According to HSE06+D3, Pb5Sr3TeBr14 [Imm2, no. 44] has a volume of 30 Å³ per atom.

At the r²SCAN level, wurtzite-derived ZnSiN2 shows a volume of 10 Å³ per atom.

According to r2SCAN+rVV10, PdCsH4 [Cmcm, no. 63] has a volume of 16 Å³ per atom.

At the r2SCAN+rVV10 level, KBSe2 [Fddd, no. 70] shows a volume of 25 Å³ per atom.

At the r²SCAN level, Ir4CaB4 [P4_2/n, no. 86] shows a volume of 13 Å³ per atom.

According to r²SCAN, LiK2As [Cmcm, no. 63] has a volume of 30 Å³ per atom.

According to GGA-PBEsol, AuIn2 [Fm-3m] has a volume of 23 Å³ per atom. As measured, it has a volume of 22.91 Å³/atom (diffraction).

According to GGA-PBEsol, Ba2InTaO6 [Fm-3m] has a volume of 14 Å³ per atom.

According to rSCAN, Al [I4/mmm, no. 139] has a volume of 16 Å³ per atom. Experimentally, Al (Fm-3m) has a volume of 16.60 Å³/atom (diffraction).

According to r2SCAN+rVV10, ScAs2Te2 [R-3m, no. 166] has a volume of 26 Å³ per atom.

According to r2SCAN+D3(BJ), MoSTe [R3m, no. 160] has a volume of 21 Å³ per atom.

According to r²SCAN, BaSi2B2O8 [P-3, no. 147] has a volume of 12 Å³ per atom. Experiment gives BaSi2B2O8 (Pnma) a volume of 11.57 Å³/atom (diffraction).

At the GGA-PBE level, beta′-ZnCu (-1% biaxial strain in the (111) plane) shows a volume of 13 Å³ per atom. As measured, unstrained ZnCu (Pm-3m) has a volume of 12.77 Å³/atom (diffraction).

At the r2SCAN+U level, Tl4Ni7(PO4)6 [Cm] shows a volume of 12 Å³ per atom. In the lab, it shows a volume of 12.13 Å³/atom (diffraction).

According to r²SCAN, B19 RhMo [Pmma, no. 51] has a volume of 14 Å³ per atom.

At the vdW-DF level, gamma-CuI shows a volume of 31 Å³ per atom. In experiments on it, the volume is 27.74 Å³/atom (diffraction).